| Crystal | Space group | System | Theory | Remark | Result | observed |
|---|---|---|---|---|---|---|
| Cu2In2SeS3 | No. 5 | N dopant on a S site (N_S), 2b (0 0.21 0.5), allowed μi giving the lowest defect E_form | r2SCAN with HSE06 band edges | - | ΔEf(q = 0) with the Fermi energy at the VBM 3.03 eV; ΔEf(q = -1) with the Fermi energy at the VBM 3.21 eV | - |
| CaAu9Bi2 | No. 194 | - | r²SCAN | - | reflection dip wavelength λ_dip 420 nm; R at the reflectance dip 51 % | - |
| AlxGa1−xAs (x = 0.25)/Al0.1875Ga0.8125As0.75P0.25 heterojunction, pseudomorphic on GaAs(001) | - | - | HSE06 with spin–orbit coupling | - | electron barrier from Al0.25Ga0.75As into Al0.1875Ga0.8125As0.75P0.25 0.0721 eV; hole barrier from Al0.25Ga0.75As into Al0.1875Ga0.8125As0.75P0.25 0.0359 eV; calculated bandgap of Al0.25Ga0.75As 1.62 eV; calculated bandgap of Al0.1875Ga0.8125As0.75P0.25 1.73 eV | - |
| orthorhombic Sr2In2O5 (100)/cubic AlAs (110) | - | - | r2SCAN+rVV10 | - | smallest cross-interface atomic separation 1.67 Å | - |
| Ca2PaScP4 | P2/m | - | HSE | - | calculated direct gap Eg^dir 0.81 eV; calculated band gap in the presence of spin-orbit coupling 0.76 eV; calculated min. direct gap (incl. SOC) 0.76 eV | - |
| Hf2ZrTi3N6 | No. 12 | uniaxial [100] strain of +0.8% | r²SCAN | - | lowest Γ-point phonon frequency excluding acoustic modes (imaginary reported as negative) 71.59 1/cm | - |
| VW6Mo | No. 65 | - | r²SCAN | - | mean Bader atomic volume of vanadium 10.1 Å3; mean Bader atomic volume of tungsten 16.6 Å3; mean Bader atomic volume of molybdenum 14.9 Å3 | - |
| B-Al-Zn-O glass (cation ratio B:Al:Zn = 53:35:12) | - | - | r2SCAN+rVV10 | a learned potential made the glass | dens. 2.756 g/cm³; Young's modulus of elasticity 73.556 GPa; average cation coordination number 3.764; mean bond distance 1.650 Å; energy of formation from the elements -2.668 eV atom⁻¹ | - |
| tetragonal gadolinium niobate(001) | - | t_film = 11.0 Å | GGA-PBEsol | - | surface ionization energy 7.13 eV | - |
| VO2(B) | C2/m | - | r²SCAN | - | average volume per atom 11.3 Å³ per atom | volume = 11.42 Å³/atom (diffraction) |
| C11H5N3O4 | No. 2 | - | r2SCAN+rVV10 | - | E_form -0.01 eV atom⁻¹ | - |
| NaInSn2Br6 | No. 1 | - | r2SCAN+rVV10 shifted to the HSE06 gap | - | direct absorption onset at α = 1 μm⁻¹ 3.28 eV; calculated energy difference ΔE (absorption onset minus band gap) 0.13 eV; direct absorption onset at α = 10 μm⁻¹ 3.58 eV; direct contribution to the absorption coefficient at 589 nm 0.00 per μm; ideal solar cell efficiency for a 0.5 μm thick absorber with direct absorption only 2.3 % | - |
| RbNaTe | No. 129 | - | PBEsol+D3(BJ)+SOC | - | calculated smallest direct gap 1.609 eV | - |
| BaLaZn2Sn2 | No. 164 | fixed BaSrZn2Sn2 cell | vdW-DF3-opt2 | - | calculated VBM–CBM gap 0.00 eV | - |
| Ca2ScPt7As3 | No. 119 | - | r²SCAN | - | Im ε_inter at ħω = 3 eV 12; Im ε_inter at ħω = 5 eV 7.9 | - |
| Fe2CoAl | No. 129 | - | r2SCAN, with independent particles | - | thin-film extinction coefficient (k) at λ = 365 nm 2.93; 365 nm refractive index (RI) of the film 2.05 | - |
| Zr2CSb | No. 194 | - | r²SCAN | - | crystallographic density Dx 7.277 g/cm³; mean distance to the closest neighbouring atom 2.509 Å; unit-cell parameter a 3.459 Å; unit-cell parameter c 13.93 Å; mean distance d_avg of the 3 nearest atoms from the Zr site 2.340 Å | - |
| C4H9CuNO3 | P21/c | - | r2SCAN+rVV10 | - | E_form -0.45 eV atom⁻¹ | - |
| SnTa3S6 | No. 193 | - | r²SCAN | - | electronic density of states N(EF) with SO coupling 0.25 per eV per atom | - |
| β-silicon nitride | - | C dopant on a N site paired with O in an interstitial position (C_N–O_i) | HSE | the host may rearrange around C_N–O_i(-3); shallow levels aren't counted | lowest stable charge state -3 e | - |
| Y4MgAu | No. 216 | - | r²SCAN | - | total spin moment (SOC included) 0.46 μB per formula unit | - |
| Ba2CaCu3O6 | No. 123 | - | r²SCAN | - | E_form -1.89 eV atom⁻¹ | - |
| Sm3MnGaS7 | No. 173 | absolute temperature 300 K | r²SCAN | - | 50% thermal conductivity accumulation frequency at 100 nm grain size 41 1/cm; 90% thermal conductivity accumulation frequency at 100 nm grain size 105 1/cm | - |
| HfSiO4 glass | - | Re dopant on a Hf site (Re_Hf), site average | HSE | this method failed its lab check; a learned potential made the glass | (+2/+3) charge transition level above the VBM 1.14 eV; (+2/+3) charge transition level below the CBM 4.80 eV; (+1/+2) charge transition level above the VBM 2.19 eV; (+1/+2) charge transition level below the CBM 3.75 eV; (0/+1) charge transition level above the VBM 2.80 eV; donor ionization energy (0/+1) 3.14 eV | - |